Calculated properties

silver selenide (space group Pnma) by r²SCAN => average volume per atom 20.4 A^3/atom; vs experiment: Ag2Se (P212121): volume 19.86 Å³/atom (290 K, diffraction)
LaYCuSi₃ (lanthanum yttrium copper silicide) (space group Fmmm) by r²SCAN => average volume per atom 20.1 A^3/atom
Al1 Au1 Ga2 Y3 Zn2 (space group Amm2) by PBEsol => average volume per atom 19.5 A^3/atom
intermetallic CaAg₂ (space group Imma), -3% equibiaxial strain in (010) by MACE-MPA-0 (machine-learned potential) => average volume per atom 23.1 A^3/atom; vs experiment: unstrained CaAg2 (Imma): volume 23.05 Å³/atom (diffraction)
CdZrWO6 (space group P42nm) by r²SCAN => average volume per atom 12.7 A^3/atom
I1 Ni1 O6 Rh1 (space group P3̄1c) by r²SCAN => average volume per atom 10.9 A^3/atom
nickel disilicide (space group Fm3̄m) by vdW-DF3-opt2 => average volume per atom 13.3 A^3/atom; vs experiment: volume 13.17 Å³/atom (diffraction)
VFe3Pt4 (space group Pmma) by r²SCAN => average volume per atom 14.0 A^3/atom
Rh2In (space group Pnma) by r²SCAN => average volume per atom 15.6 A^3/atom
BaZrN₂ (barium zirconium nitride) (space group P4/nmm), +1.5% uniaxial deformation along [001] by PBEsol => average volume per atom 17.9 A^3/atom
intermetallic TaFeCo₄ (space group F4̄3m) by PET-OMat-S (machine-learned potential) => average volume per atom 12.2 A^3/atom
Ba3Pd4Zn2 (space group C2/m) by r²SCAN => average volume per atom 25.9 A^3/atom